Simulation summary

crystal, space group, system, method, remark, formation energy [eV/atom], expt.
ReAlSi, "P4/nmm, tetragonal", -, r²SCAN+rVV10, -, -0.5, -
cubic double perovskite Rb₂NaBiF₆, -, -, r2SCAN, -, -2.8, -
Al₄P₃As, "R3m, rhombohedral", -, PBEsol, -, -0.5, -
chloromagnesite (magnesium dichloride), -, -, r2SCAN, doubtful: it includes the strain energy of another functional's geometry, -2.1, "formation enthalpy = -641.7 kJ/mol (298 K, reviewed thermochemical data)"
ZnF₂ (zinc difluoride), "Fm-3m, cubic", -, r²SCAN+U, -, -2.5, "ZnF2 (P42/mnm): formation enthalpy = -764 kJ/mol, or -2.64 eV/atom (298 K, thermochemical tables)"
WMoH2Br4, C2/m, -, r²SCAN+U, -, -0.4, -
WMo, "P4/nmm, tetragonal", -, PET-OMat-S (machine-learned potential), -, 0.0, -
CaIrIn4, Pmma, -, r2SCAN, -, -0.5, -
orthorhombic silicon diarsenide, "Pbam, orthorhombic", -, r²SCAN+rVV10, -, -0.1, "formation enthalpy = -11.1 kJ/mol (298 K, direct synthesis drop calorimetry)"
Ba₂AsCl, "I4₁/amd, tetragonal", -, r²SCAN+rVV10, -, -2.0, -
CsNaCuSe₃, "P-62m, hexagonal", -, r2SCAN, -, -0.6, -
YCoIr₂B₂, "Cmmm, orthorhombic", nonmagnetic calculation, r2SCAN, -, -0.7, -
VFe₂, "I4/mmm, tetragonal", -, r2SCAN, -, -0.1, -
MoCo₂Ag, "P4/mmm, tetragonal", -, PBE, -, 0.5, -
Li₂SnF₆ (lithium hexafluorostannate), "P-31m, trigonal", -, r²SCAN+rVV10, -, -3.0, -
CaSnAsBr₃, "R3m, rhombohedral", -, r²SCAN+rVV10, -, -1.3, -
VClF2, Cc, -, r²SCAN+U, -, -2.5, -
SeO₂ (selenium(IV) oxide), "Ama2, orthorhombic", -, r2SCAN, -, -0.7, SeO2 (P42/mbc): formation enthalpy = -230 kJ/mol (298 K)
NaMnF₄, "C2/m, monoclinic", -, r²SCAN+U+rVV10, -, -2.9, -
Ac₂O₂Se, "P-3m1, trigonal", -, r2SCAN, -, -3.4, -
CdHg3S4, Cm, -, PBE, doubtful: it includes the strain energy of another functional's geometry, -0.3, -
Ti₂In, "I4/mmm, tetragonal", -, PET-OMAD-S (machine-learned potential), -, -0.2, -
Y₁₀Mg₁₁Ga₁₂O₄₄, "P-1, triclinic", -, r2SCAN, -, -2.9, -
LiGd₂VO₆, "P2₁/c, monoclinic", -, PBE, -, -2.9, -